{"formula": "(110)-oriented Mg2Y3Ag surface", "sg": "P4/mmm", "case": "slab thickness = 5.2 Å", "xc": "DFT-PBEsol", "remark": "doubtful", "electronic DOS in a window of about ±0.2 eV centered on the Fermi energy [states/eV per atom]": 1.392}
{"formula": "Sc4AlC2Sb", "sg": "P-6m2", "xc": "DFT (r2SCAN)", "average volume per atom [Å^3/atom]": 18}
{"formula": "MnGa2S4", "sg": "P-42m", "xc": "hybrid DFT (HSE06)", "calculated minimum vertical gap between the valence and conduction bands [eV]": 2.69, "experiment": "MnGa2S4 (I-4): band gap = 3.47 eV (single crystal, in the basal plane, spectroscopic ellipsometry)"}
{"formula": "Bi3InMo2O12", "sg": "C2/c", "case": "In_Bi center, site multiplicity 4, Wyckoff letter e, coordinates 0 0.16 0.25", "xc": "r²SCAN with HSE06 band edges", "Ec − ε(4+/3+) [eV]": 3.56, "ε(0/-) − Ev [eV]": 3.08, "Ec − ε(0/-) [eV]": 0.87, "ε(-/2-) − Ev [eV]": 3.32, "Ec − ε(-/2-) [eV]": 0.64}
{"formula": "FeAlSi", "sg": "I4mm", "xc": "DFT (r2SCAN)", "principal EFG component Vzz at the Fe site [×10²¹ V/m²]": -1.97, "Fe-site field-gradient asymmetry parameter": 0.00, "principal EFG component Vzz at the Al site [×10²¹ V/m²]": -1.93, "Al-site field-gradient asymmetry parameter": 0.00, "magnitude of CQ(Al) [MHz]": 6.86, "Al NQR frequency ν_NQR (highest line) [MHz]": 2.06}
{"formula": "Fe4Co3Ni3", "sg": "Pm", "case": "Va_Fe[0] center (next to 2 Co, 6 Fe and 4 Ni), 40 atoms/cell", "xc": "DFT-PBEsol", "remark": "doubtful", "electronic DOS in a window of about ±0.4 eV centered on the Fermi energy [states/eV per atom]": 1.174, "spin polarisation of the electronic states near the Fermi level [%]": -9.59, "net spin magnetisation per cell [μ_B]": 39.34, "max. atomic spin moment ms [μ_B]": 2.275}
{"formula": "MgIr2In", "sg": "Fm-3m", "xc": "DFT (LDA)", "electronic DOS in a window of about ±0.2 eV centered on the Fermi energy [states/eV per atom]": 0.285, "mean magnitude of the group velocity on the Fermi surface [10⁵ m/s]": 8.942, "direction-averaged ωp [eV]": 6.422, "direction-averaged resistivity scaling figure of merit (ρ0λ) [10⁻¹⁶ Ω m²]": 11.33}
{"formula": "Ba2HfSe4", "sg": "I4/mmm", "xc": "r²SCAN+rVV10", "B/G ratio": 1.99, "longitudinal speed of sound [km s⁻¹]": 3.92, "sound velocity vT (shear mode) [km s⁻¹]": 2.15, "Debye velocity [km s⁻¹]": 2.40, "Debye temperature [K]": 228, "minimum lattice thermal conductivity [W m-1 K-1]": 0.47}
{"formula": "LaScNi2", "sg": "R-3m", "xc": "DFT (r2SCAN)", "reflectance at a wavelength of 450 nm [%]": 52, "reflectance at a wavelength of 550 nm [%]": 58, "reflectance at a wavelength of 633 nm [%]": 64, "reflectance at a wavelength of 650 nm [%]": 63}
{"formula": "Nd4Si2O7Se3", "sg": "I41/amd", "xc": "hybrid DFT (HSE06)", "remark": "4f levels left out", "calculated bandgap energy [eV]": 3.3}
{"formula": "PtSnSi", "sg": "R-3m", "xc": "DFT (r2SCAN)", "λ": 0.70, "relative contribution of the three lowest phonon branches to λ [%]": 49, "critical temperature for superconductivity [K]": 2.4, "anisotropic superconducting transition temperature [K]": 2.4, "McMillan Tc [K]": 2.8, "critical temperature Tc estimated with the Allen–Dynes equation [K]": 2.9}
{"formula": "GdNiIn2", "sg": "Cmcm", "xc": "DFT (r2SCAN)", "fractional change in magnetic moment per fractional change in volume": 0.04, "incompressibility K [GPa]": 84.9}
{"formula": "BaCoSeSO8", "sg": "Cm", "xc": "WC", "remark": "doubtful: the gap is so narrow that the bands may be inverted", "reciprocal of the direction-averaged inverse hole effective mass [m0]": 6.475}
{"formula": "LaMn2GeC", "sg": "Cmcm", "xc": "DFT (r2SCAN)", "fractional change in magnetic moment per fractional change in volume": 0.99, "incompressibility K [GPa]": 86.9}
{"formula": "ScRuRhSb", "sg": "F-43m", "xc": "DFT (r2SCAN)", "modulus of elasticity in shear [GPa]": 60.5, "elastic modulus [GPa]": 163, "Poisson's ratio": 0.35, "calculated density [g/cm³]": 9.41, "incompressibility K [GPa]": 180, "universal elastic anisotropy index": 1.0}
{"formula": "CuNiF5", "sg": "P-1", "xc": "r²SCAN+U", "Bader partial charge averaged over Cu sites [e]": 1.49, "Bader partial charge averaged over Ni sites [e]": 1.75, "Bader partial charge averaged over F sites [e]": -0.65}
{"formula": "Mg2VO3", "sg": "P-3m1", "case": "calculated at 600 K", "xc": "r²SCAN+U", "frequency ω at which the normalized cumulative κL of 100 nm grains reaches 50% [cm^-1]": 220, "frequency ω at which the normalized cumulative κL of 100 nm grains reaches 90% [cm^-1]": 382}
{"formula": "Y2HfAlN", "sg": "P4/mmm", "xc": "DFT (r2SCAN)", "N(EF) including spin-orbit coupling [per eV per atom]": 0.68, "cohesion energy calculated with SO coupling [eV per atom]": 5.45}
{"formula": "SrCaMgAs2", "sg": "Cmc21", "case": "Va_Mg[0] center, Mg-rich conditions", "xc": "r²SCAN+rVV10", "formation energy before relaxation [eV]": 3.51, "total moment difference (final − initial) [μ_B]": 0.0}
{"formula": "Fe3Rh2PtNi2", "sg": "Cm", "xc": "HSEsol", "calculated bandgap energy [eV]": 0.0}
{"formula": "amorphous Ga2O3", "case": "interstitial Ag, mean over sites", "xc": "hybrid DFT (HSE06)", "remark": "this method missed its lab check; a learned potential made the glass; often inside a band", "vertical (Franck–Condon) +1 → +2 transition level above the VBM [eV]": -0.45, "vertical charge transition level below the CBM, charge +1 to +2 [eV]": 4.21}
{"formula": "CeRh2As2", "sg": "P4/nmm", "xc": "DFT (r2SCAN)", "worst-axis resistivity scaling figure of merit ρ0 × λ [×10⁻¹⁶ Ω m²]": 36.1, "charge-current spin polarization Pj [%]": 17}
{"formula": "PaOIBr", "sg": "R3m", "xc": "hybrid DFT (HSE06)", "size of the largest magnetic moment inside any protactinium atomic sphere [μ_B]": 0.71}
{"formula": "zirconium silicon selenide", "sg": "P4/nmm", "case": "free carriers (electrons)", "xc": "HSE06 + SOC", "(PF/τ)_max (600 K) [×10¹⁰ W/(m K² s)]": 68, "(PF/τ)_max (900 K) [×10¹⁰ W/(m K² s)]": 62}